Formula & Symmetry & Functional & Remark & Result & measured \\
\hline
L12 ScGa3 & - & r2SCAN & - & volume 16.9 Å^3/atom & volume = 17.17 Å³/atom (diffraction) \\
Ba4TiIr2O12 & P63mc & r2SCAN & the magnetic order is undecided & net spin moment 0.00 μB per atom & - \\
KMnFeCl6 & P312 & r2SCAN+U+rVV10 & - & mean net atomic charge of K from Bader analysis 0.88 e; mean net atomic charge of Mn from Bader analysis 1.47 e; mean net atomic charge of Fe from Bader analysis 1.70 e; mean net atomic charge of Cl from Bader analysis -0.67 e & - \\
SrIr2Zn2B & P4/mmm & r2SCAN & - & Ir 5d PDOS per atom integrated over occupied states 8.2; occupied Ir 5d band center relative to the Fermi level -3.29 eV; Zn 3d PDOS per atom integrated over occupied states 10; occupied Zn 3d band center relative to the Fermi level -7.30 eV; B 2p PDOS per atom integrated over occupied states 2.7; occupied B 2p band center relative to the Fermi level -4.47 eV & - \\
Fe2P2O7 & P21/c & r2SCAN+U & - & mean net atomic charge of Fe from Bader analysis 1.56 e; mean net atomic charge of P from Bader analysis 3.89 e; mean net atomic charge of O from Bader analysis -1.56 e & - \\
orthorhombic Sr2PdPtSn6 & Amm2, No. 38 & HSE06 & - & average DOS within approximately ±0.2 eV of the Fermi level 0.307 states/eV per atom & - \\
monoclinic NaLiPuO3 & P21/m, No. 11 & r2SCAN shifted to the HSE06 gap & - & refractive index for 589 nm light polarised at an angle of 29° to the a-axis 1.83; refractive index at 35° from [001] at a wavelength of 589 nm 2.10; refractive index n along [010] at λ = 589 nm 2.25 & - \\
CuTi2O2(PO4)2 & P21/c & r2SCAN & - & formation energy per atom -2.58 eV per atom & - \\